Computed values

In experiments on TmAu (Pm-3m), the volume is 21.80 Å³/atom (diffraction). When CsCl-type TmAu is calculated with rev-vdW-DF2, the mean atomic volume is 21.8 Å³ per atom.